Calculations on the tin lead oxide Sn3Pb5O12 (P1, #1) with PBEsol yield a formation enthalpy of -1.25 eV per atom.
Calculations on MgSbTe (P-3m1) with r²SCAN+rVV10 yield a formation enthalpy of -0.55 eV per atom.
With MACE-MPA-0 (machine-learned potential), we obtain for Ba2ScBiO2Te3 (Cm) a formation enthalpy of -1.81 eV per atom.
With rVV10, we obtain for B2 IrY (Pm-3m, #221) a formation enthalpy of -0.85 eV per atom. Experiment gives IrY (Pm-3m) a formation enthalpy of -132 kJ/mol, or -0.683 eV/atom (powder, direct synthesis calorimetry at 1473 K).